{"compound": "SiSe2", "space_group": "I-42d", "method": "DFT-PBEsol", "average linear thermal expansion coefficient at 300 K [ppm/K]": 11.13, "thermodynamic Grüneisen parameter γ_th at 300 K": 0.500, "heat capacity C_p at 300 K [J/(mol K)]": 67.05, "standard entropy at 298.15 K [J/(mol K)]": 99.81, "measured": "SiSe2 (phase not stated): standard entropy = 94.2 J/(mol K) (298 K)"}
{"compound": "BaNi(SeO4)2", "space_group": "R-3", "method": "r2SCAN+U", "S_vib(50 K) [J/(mol K)]": 24, "S_vib(100 K) [J/(mol K)]": 78, "S_vib(200 K) [J/(mol K)]": 179, "S_vib(298 K) [J/(mol K)]": 259, "S_vib(600 K) [J/(mol K)]": 433, "S_vib(1000 K) [J/(mol K)]": 577}
{"compound": "LaPtPdIn2", "space_group": "P4/nmm", "method": "PBEsol+DMFT", "coefficient of the T-linear term in the electronic heat capacity [mJ/(mol K²)]": 6.845}
{"compound": "CaCo2As2", "space_group": "P4/nmm", "system": "(100) surface, 8.1 Å film", "method": "PBEsol+DMFT", "coefficient of the T-linear term in the electronic heat capacity [mJ/(mol K²)]": 14.595}
{"compound": "Pd2NiTe6", "space_group": "P-31m", "method": "PBEsol+DMFT", "coefficient of the T-linear term in the electronic heat capacity [mJ/(mol K²)]": 9.036}
{"compound": "La2Pd4Cu3", "space_group": "Cmce", "method": "DFT-r2SCAN", "E above hull [meV per atom]": 59, "cohesive energy E_c [eV per atom]": 4.53, "total density of states (TDOS) at E_F [per eV per atom]": 0.38, "unenhanced Sommerfeld coefficient γ [mJ/(mol K²)]": 8.10, "theoretical density [g/cm^3]": 9.19}
{"compound": "YRhC2", "space_group": "Amm2", "method": "PBEsol+DMFT", "coefficient of the T-linear term in the electronic heat capacity [mJ/(mol K²)]": 1.844}
{"compound": "L12 Ni3Sn", "space_group": "Pm-3m", "method": "DFT-r2SCAN", "electron-phonon coupling parameter λ_ep": 0.11, "relative contribution of the three lowest phonon branches to λ [%]": 52, "T_c [K]": 0.00, "anisotropic T_c [K]": 0.00, "electronic specific heat coefficient γ including electron-phonon enhancement [mJ/(K² mol of formula units)]": 7.3, "N(E_F) for both spins [per eV per atom]": 0.70, "measured": "Ni3Sn (P63/mmc): Sommerfeld coefficient = 9 mJ/(mol K²) (from the heat capacity, on a polycrystal)"}
{"compound": "Ba3Ge2N2", "space_group": "P21/m", "method": "r2SCAN+rVV10", "heat capacity C_v at 50 K [J/(mol K)]": 63.7, "heat capacity C_v at 100 K [J/(mol K)]": 111.3, "heat capacity C_v at 200 K [J/(mol K)]": 146.3, "heat capacity C_v at 298 K [J/(mol K)]": 158.9, "heat capacity C_v at 600 K [J/(mol K)]": 170.1, "heat capacity C_v at 1000 K [J/(mol K)]": 172.9}
{"compound": "MoIr2Al", "space_group": "P4/mmm", "method": "PBEsol+DMFT", "coefficient of the T-linear term in the electronic heat capacity [mJ/(mol K²)]": 2.784}
{"compound": "amorphous Sn0.65Al0.26Mg0.09O1.78", "method": "r2SCAN+rVV10", "remark": "a learned potential made the glass", "lattice vibrational entropy at 300 K [k_B per atom]": 2.12, "ZPE [meV per atom]": 74.3}
{"compound": "CuAuF5", "space_group": "C2/c", "method": "r2SCAN+rVV10", "heat capacity C_v at 50 K [J/(mol K)]": 37.1, "heat capacity C_v at 100 K [J/(mol K)]": 75.6, "heat capacity C_v at 200 K [J/(mol K)]": 122.5, "heat capacity C_v at 298 K [J/(mol K)]": 144.9, "heat capacity C_v at 600 K [J/(mol K)]": 165.9, "heat capacity C_v at 1000 K [J/(mol K)]": 171.5}
{"compound": "Ca5In3", "space_group": "I4/mcm", "method": "DFT-r2SCAN", "E above hull [meV per atom]": 26, "cohesive energy E_c [eV per atom]": 2.67, "total density of states (TDOS) at E_F [per eV per atom]": 0.72, "unenhanced Sommerfeld coefficient γ [mJ/(mol K²)]": 13.60, "theoretical density [g/cm^3]": 3.44}
{"compound": "Mn5Sn7", "space_group": "I4mm", "method": "DFT-r2SCAN", "E above hull [meV per atom]": 79, "cohesive energy E_c [eV per atom]": 3.21, "total density of states (TDOS) at E_F [per eV per atom]": 0.50, "unenhanced Sommerfeld coefficient γ [mJ/(mol K²)]": 14.0, "theoretical density [g/cm^3]": 7.20, "ΔH_f (incl. SOC) [eV per atom]": 0.038}
{"compound": "NbCo2Ru", "space_group": "P4/mmm", "method": "DFT-r2SCAN", "E above hull [meV per atom]": 61, "cohesive energy E_c [eV per atom]": 5.64, "total density of states (TDOS) at E_F [per eV per atom]": 0.58, "unenhanced Sommerfeld coefficient γ [mJ/(mol K²)]": 5.44, "theoretical density [g/cm^3]": 9.85}
{"compound": "Ti3VC2P2", "space_group": "P-3m1", "system": "uniaxial strain ∥ [0001]: +1.2%", "method": "PBEsol+DMFT", "coefficient of the T-linear term in the electronic heat capacity [mJ/(mol K²)]": 10.944}